First-principles data

Formula	Symmetry	Case	measured	Functional	Electronic heat capacity coefficient γ [mJ/(mol K²)]
chromium phosphide CrP2	-	film, in (100) orientation,, about 7 Å thick, with Mo for the outermost Cr	-	PBEsol+DMFT	2.889
Mo3IrPt2 intermetallic	P2/m, no. 10	(001) surface, 13.3 Å film	-	PBEsol+DMFT	11.286
Hf3Ti3In2 intermetallic	Pmm2, no. 25	-	-	PBEsol+DMFT	17.728
LaNiSb2	P4/nmm	+0.5% biaxial strain in the (110) plane	-	PBEsol+DMFT	7.032
yttrium iron germanide YFe2Ge2	I4/mmm, no. 139	+0.75% biaxial strain in the (001) plane	unstrained YFe2Ge2 (ThCr2Si2 type, I4/mmm): Sommerfeld coefficient 100 mJ/(mol K²) (heat capacity)	PBEsol+DMFT	19.400
RhCo2Ni	P3m1	(11-20) surface, 3.8 Å film	-	PBEsol+DMFT	116.00
Ta5VCo10 intermetallic	Immm, no. 71	-	-	PBEsol+DMFT	66.54
VGe2	Fmmm	-	-	PBEsol+DMFT	3.612
Ti2MoS4Se2	P3m1, no. 156	-	-	PBEsol+DMFT	3.150
G-phase MnAl12	-	-0.75% biaxial strain in the (001) plane	-	PBEsol+DMFT	7.44
titanium zirconium oxide Ti2Zr2O	P4/mmm, no. 123	-	-	PBEsol+DMFT	16.125
Co2NiIn2 intermetallic	R3m, no. 160	on the lattice of Co2NiAl2	-	PBEsol+DMFT	37.945
RhCu3Ag2 intermetallic	Amm2, no. 38	-	-	PBEsol+DMFT	5.256
La3NiAl3Ge2	P-62m	-	-	PBEsol+DMFT	11.052
Co4PdCu intermetallic	P-6, no. 174	-	-	PBEsol+DMFT	166.02
Cr2B	I4/mcm	-	Cr2B (Fddd): Sommerfeld coefficient 11.1 mJ/(mol K²) (from 2 to 10 K, from the heat capacity, on a polycrystal)	PBEsol+DMFT	7.998